[r²SCAN] Hf2MnPd (P4/mmm, #123): volume = 16.8 Å³ per atom
[r2SCAN+SOC] IrPtSn4 (P4/mmm): volume = 21.9 Å³ per atom
[r²SCAN] ordered TiSe0.5S0.5 (P-3m1, #164): volume = 16.0 Å³ per atom
[r²SCAN] ordered Hf0.5Zr0.5O2 (I4_1/a, #88): volume = 11.1 Å³ per atom
[r²SCAN] NbMoNi14 (P4/mmm): volume = 11.2 Å³ per atom
[r²SCAN] Na2LiCuO2 (P4_2/mnm, #136): volume = 13.5 Å³ per atom
[r²SCAN] La2Au3InGa4 (P-4m2, #115): volume = 21.3 Å³ per atom
[r²SCAN] VCr3Rh12 (P4/mmm, #123): volume = 13.6 Å³ per atom
[r²SCAN] LiZrPdTl (P-43m, #215): volume = 17.9 Å³ per atom
[r²SCAN] Zr6Ni18CuAl14 (Pm-3, #200): volume = 13.4 Å³ per atom
[vdW-DF3-opt2] thorium oxyselenide (P4/nmm, #129): volume = 19.0 Å³ per atom; vs expt.: volume 19.10 Å³/atom (diffraction)
[r²SCAN] Nb14VW (P4/mmm, #123): volume = 17.7 Å³ per atom